[LDA] β-SnSe (remark: doubtful: the gap is so narrow that the bands may be crossed or inverted): theoretical band gap = 0.09 eV [expt.: SnSe (Pnma): band gap = 0.88 eV (polycrystal, 95% dense, UV-Vis-NIR reflectance)]
[r2SCAN+SOC] Ba2CuO2Br (space group #166), electron transport: highest power factor over relaxation time (300 K) = 14 ×10¹⁰ W/(m K² s), highest power factor over relaxation time (600 K) = 30 ×10¹⁰ W/(m K² s), highest power factor over relaxation time (900 K) = 41 ×10¹⁰ W/(m K² s)
[vdW-DF2] Ga3Al4N7 (space group Cm), Ge substituting for Ga (site 1 of 3), 1 in 6 (remark: doubtful: it includes the strain energy of another functional's geometry): substitution energy = 3.11 eV
[r²SCAN] Sr3Al3N5 (space group #2), at 600 K: median free path (heat carriers) = 37 nm, median speed (heat carriers) = 3.4 km/s, median lifetime (heat carriers) = 8.0 ps
[r²SCAN] DyFeO3 (space group #161): energy above competing phases = 50 meV/atom
[r²SCAN] SrMgIn2Ga2 (space group #164): width of hyperbolic range = 0.00 eV, mean interband ε2 from 800 to 2500 nm = 32
[r2SCAN+SOC] KBaScF6 (space group #163): valence spin splitting = 0.00 meV, valence spin splitting coefficient α = 0.00 eV Å, conduction spin splitting = 0.00 meV, conduction spin splitting coefficient α = 0.00 eV Å
[r2SCAN+rVV10] Na2PuSbTe4 (space group #10): energy above hull = 8 meV/atom, cohesive energy = 3.29 eV/atom, density = 6.01 g/cm³, formation energy with spin-orbit coupling = -0.922 eV/atom
[r²SCAN] Ni3SnSe2S2 (space group C2): bulk over shear modulus = 2.64, longitudinal sound speed = 4.04 km/s, transverse sound speed = 2.03 km/s, mean sound speed = 2.27 km/s, Debye temperature = 251 K, minimum lattice thermal conductivity = 0.62 W/(m K)
[r2SCAN+rVV10, against HSE06's band edges] SbAsS3 (space group Pnma), Ni on Sb's site: defect's donor level, below the conduction-band bottom = 1.21 eV, defect's acceptor level, above the valence-band top = 0.69 eV, defect's deepest level, from the nearer band edge = 0.86 eV
[r²SCAN] Au3Al2 (space group Pnma): mean Bader basin volume (Au) = 24.9 Å³, mean Bader basin volume (Al) = 6.8 Å³
[PET-MAD-S 1.6 (machine-learned potential)] Ti2VWN2 (space group #99): volume = 11.8 Å³ per atom